DFT results

Al3InN4 [R3m, no. 160] by HSE06 hybrid DFT → calculated minimum vertical band gap 2.466 eV
Li3VO4 (lithium orthovanadate) [C2/m, no. 12] by LDA (VWN) → calculated minimum vertical band gap 0.905 eV; vs experiment: Li3VO4 (Pmn21): optical gap 3.87 eV (single crystal, UV-visible transmission edge)
C28H16N2 [C2/c], at 1.5 GPa by non-SCC DFTB+LJ (tight binding) → calculated minimum vertical band gap 1.808 eV
BeSe4Zn3 [P-43m, no. 215], uniaxial [001] strain of -1.5% by DD-r²SCANH → calculated minimum vertical band gap 3.352 eV
N2SeZr2 [P-3m1, no. 164] by HSE06 hybrid DFT → calculated minimum vertical band gap 2.506 eV
CuAlTe2 (copper aluminum ditelluride) [I-42d, no. 122] by DFT-LDA → calculated minimum vertical band gap 1.221 eV; vs experiment: band gap 2.06 eV
AlIn4N5 [I-4m2, no. 119] by HSE06 hybrid DFT → calculated minimum vertical band gap 1.072 eV, hole conductivity effective mass (directional harmonic mean) 0.274 m₀
Hf2N2S [P63/mmc, no. 194] by HSE06 hybrid DFT → calculated minimum vertical band gap 2.957 eV, hole conductivity effective mass (directional harmonic mean) 0.424 m₀
IrLiS2 [P-3m1, no. 164] by WC → calculated minimum vertical band gap 1.200 eV
ScAlO3 (scandium aluminate) [Pm-3m, no. 221] by GW (G₀W₀@HSE06) → calculated minimum vertical band gap 4.559 eV
rhombohedral germanium telluride, uniaxial [11-20] strain of +2% by DFT-LDA → calculated minimum vertical band gap 0.754 eV
RbLaIn2Cl6 [R3], +1.6% biaxial strain in the (10-10) plane, other dimensions held by r²SCANh → calculated minimum vertical band gap 4.683 eV